DFT results

HgCdGeSe4 (space group I-4) by r²SCAN+rVV10 -> volume 26.4 Å3/atom
CaRu2AsP (space group I4mm, no. 107) by r2SCAN meta-GGA -> average interband dielectric loss factor ε″ over the 800–2500 nm band 14
Pd-Pt compound Pd4Pt (space group R-3m, no. 166) by r2SCAN meta-GGA -> electron occupation of the 4d subshell per palladium atom 9.2, mean energy of the filled palladium 4d states measured from the Fermi level -2.62 eV, electron occupation of the 5d subshell per platinum atom 8.9, mean energy of the filled platinum 5d states measured from the Fermi level -3.24 eV
CoPSe (space group Pbca, no. 61), negative charge carriers (e⁻) by r²SCAN+SOC (remark: The undoped crystal's own electrons and holes change the coefficient by 10 μV/K or more up to 10¹⁹ per cm³ at 900 K, and the second set's often at heavier doping and lower temperature too. Those values hang on the gap, and on giving electrons and holes the same relaxation time. r2SCAN usually makes a gap too narrow) -> absolute Seebeck coefficient S(T = 900 K) at doping level N = 1e+18 cm⁻³ -165 μV/K, absolute Seebeck coefficient S(T = 900 K) at doping level N = 1e+19 cm⁻³ -525 μV/K, absolute Seebeck coefficient S(T = 900 K) at doping level N = 1e+20 cm⁻³ -368 μV/K, absolute Seebeck coefficient S(T = 900 K) at doping level N = 1e+21 cm⁻³ -193 μV/K
BaZnO2 (space group P3121), -1.2% uniaxial strain along [0001] by r2SCAN meta-GGA -> lowest Γ-point phonon frequency excluding acoustic modes (imaginary reported as negative) 77.58 1/cm, mean high-frequency relative permittivity 3.872, long-wavelength index of refraction (isotropic average) 1.968, n_e − n_o 0.009
ScZr2NiAu2Al3 (space group Amm2, no. 38) by r2SCAN meta-GGA -> real part of the relative permittivity at 633 nm 1.9, dielectric loss factor ε″ at 633 nm wavelength 22
CaCoIrP2 (space group I-4m2) by r2SCAN meta-GGA -> magnitude of C_Q(Co) 16.3 MHz, frequency of the uppermost Co NQR line 3.50 MHz, EFG V_zz (P) 4.53 ×10²¹ V/m², quadrupole asymmetry parameter for phosphorus 0.02
calcium fluoride CaF2 (space group Fm-3m, no. 225) by HSE06 hybrid DFT -> volume 13.6 Å3/atom; vs measured: volume 13.59 Å³/atom (diffraction)
BaSr2RhO5 (space group Immm) by r2SCAN meta-GGA -> pressure dependence ∂ν_i/∂P of the highest-frequency vibration 13.7 cm-1/GPa, γ_i of the highest-frequency mode 2.41, lowest mode gamma of vibrations at 50 cm-1 or higher 0.7, K 117 GPa
Ca3SeS2 (space group Immm) by r²SCAN shifted to the HSE06 gap -> long-wavelength index of refraction 2.17, ε_∞ 4.70, refractive index at 589 nm 2.26, Δn (long-wavelength limit) 0.002, birefringence at 589 nm 0.002, constringence 18
ordered Ca4Sb2.5P0.5 (space group I-4, no. 82) by r²SCAN+rVV10 -> electron occupation of the 5s subshell per antimony atom 1.8, mean energy of the filled antimony 5s states measured from the Fermi level -8.30 eV, electron occupation of the 5p subshell per antimony atom 4.7, mean energy of the filled antimony 5p states measured from the Fermi level -1.36 eV, electron occupation of the 3p subshell per phosphorus atom 4.9, mean energy of the filled phosphorus 3p states measured from the Fermi level -1.34 eV
LaMnN2 (space group Pmmn) by r2SCAN meta-GGA -> shortest Mn–N bond length 1.96 Å, shortest La–N bond length 2.49 Å
MoP2S2 (space group P3m1, no. 156) by HSE06+D3 -> enthalpy of formation -0.54 eV per atom
Y-Rh-Al compound Y2Rh2Al (space group C2/c, no. 15) by r2SCAN meta-GGA -> ε″ (interband, 3 eV) 15, ε″ (interband, 5 eV) 6.4
Li2SrNiCuN2 (space group I-4m2), double counting: fixed, bands: pbesol, kelvin: 600 by PBEsol+DMFT at 600 K with a fixed double counting, paramagnetic -> paramagnetic DMFT band gap 0.0 eV, DMFT mass enhancement 1/Z 1.93, Sommerfeld parameter γ per f.u. in dynamical mean-field theory (DMFT) 9.5 mJ/(mol K²), maximum single-axis long-lived local moment of the paramagnetic phase from DMFT 0.39 μB, largest equal-time local moment ⟨m_z²⟩^(1/2) from dynamical mean-field theory (DMFT) 1.09 μB
lead titanium oxide Pb9TiO11 (space group P4, no. 75) by r²SCAN+rVV10 -> modulus of rigidity 20 GPa, Young's modulus 49 GPa
ScPtAl (space group Pnma) by r2SCAN meta-GGA -> elastic constant C11 172 GPa, elastic constant C12 97.5 GPa, elastic constant C13 102 GPa, elastic constant C22 227 GPa, elastic constant C23 112 GPa, elastic constant C33 211 GPa
NiTeSe2 (space group P2_1, no. 4) by r²SCAN+rVV10 -> mean Bader effective charge Q_B of Ni 0.32 e, mean Bader effective charge Q_B of Te 0.54 e, mean Bader effective charge Q_B of Se -0.43 e
InAsSe3 (space group Cmc21), interstitial Br by r²SCAN+rVV10, against HSE06's band edges -> depth of the donor charge transition level from the CBM 0.31 eV, acceptor ionization energy 0.91 eV, min(E_T − E_V, E_C − E_T) for the deepest defect level 0.31 eV
zircon-type LaVO4, substitutional fluorine on the oxygen site (F_{O}) by the study of a defect in HSE06 (with r²SCAN's lattice and size correction) -> impurity donor depth below the bottom of the conduction band with the HSE06 hybrid functional 1.49 eV, distance of the deepest charge transition level from the closer band edge, calculated with HSE06 1.49 eV
Y5Ge2O12 (space group C2/m, no. 12) by r2SCAN meta-GGA -> elastic constant C46 5.1 GPa
Sc2Ir6C (space group Fm-3m) by r2SCAN meta-GGA -> wavelength of the reflectance dip 740 nm, reflectivity at the bottom of the spectral dip 44 %
PrNpO2I2 (space group P4mm, no. 99) by r²SCAN+rVV10 -> splitting between the top valence band and the next same-spin band 0.00 eV
Cu-Al compound CuAl3 (space group Pmmn, no. 59) by r2SCAN meta-GGA -> bulk resistivity at room temperature 4.6 micro-ohm cm
Sc-Cu-Ag compound Sc3Cu2Ag (space group P4/mmm, no. 123) by r2SCAN meta-GGA -> EFG V_zz (Cu) 0.35 ×10²¹ V/m², quadrupole asymmetry parameter for copper 0.00, magnitude of C_Q(Cu) 1.85 MHz, frequency of the uppermost Cu NQR line 0.923 MHz, EFG V_zz (Ag) -2.04 ×10²¹ V/m², quadrupole asymmetry parameter for silver 0.00
NbBr5 (space group P-1) by HSE06+D3 -> unit-cell edge length a 6.413 Å, lattice parameter b 7.006 Å, cell length c 9.537 Å, unit-cell parameter α 108.85 deg, β angle 90.96 deg, unit cell angle ∠(a, b) 116.05 deg
barium tantalum ruthenium arsenide BaTaRuAs2 (space group I-4m2, no. 119) by r2SCAN meta-GGA -> electron occupation of the 4s subshell per arsenic atom 1.6, mean energy of the filled arsenic 4s states measured from the Fermi level -11.74 eV, electron occupation of the 4p subshell per arsenic atom 4.0, mean energy of the filled arsenic 4p states measured from the Fermi level -3.88 eV
trirutile LiFe2F6 (space group P4_2nm, no. 102) by r²SCAN+U -> bulk modulus B 80 GPa
Sc2TeS2 (space group Immm), interstitial H by r²SCAN+rVV10, against HSE06's band edges -> min(E_T − E_V, E_C − E_T) for the deepest defect level 0.29 eV, depth of the donor charge transition level from the CBM 0.29 eV, acceptor ionization energy 1.24 eV, formation energy of H_i⁺ at the VBM 0.46 eV
calcium titanium sulfide CaTiS3 (space group Pnma, no. 62) by HSE06+SOC -> intrinsic Seebeck coefficient at 600 K with DOS scattering 659 μV/K, intrinsic Seebeck coefficient at 900 K with DOS scattering 368 μV/K
Nb-V-Mo-Ru compound NbVMoRu (space group P4mm, no. 99) by r2SCAN meta-GGA -> volume 15.1 Å3/atom
Au-Zr-Ga compound Au2ZrGa (space group Fm-3m, no. 225) by r2SCAN meta-GGA -> net magnetization 0.00 μB/atom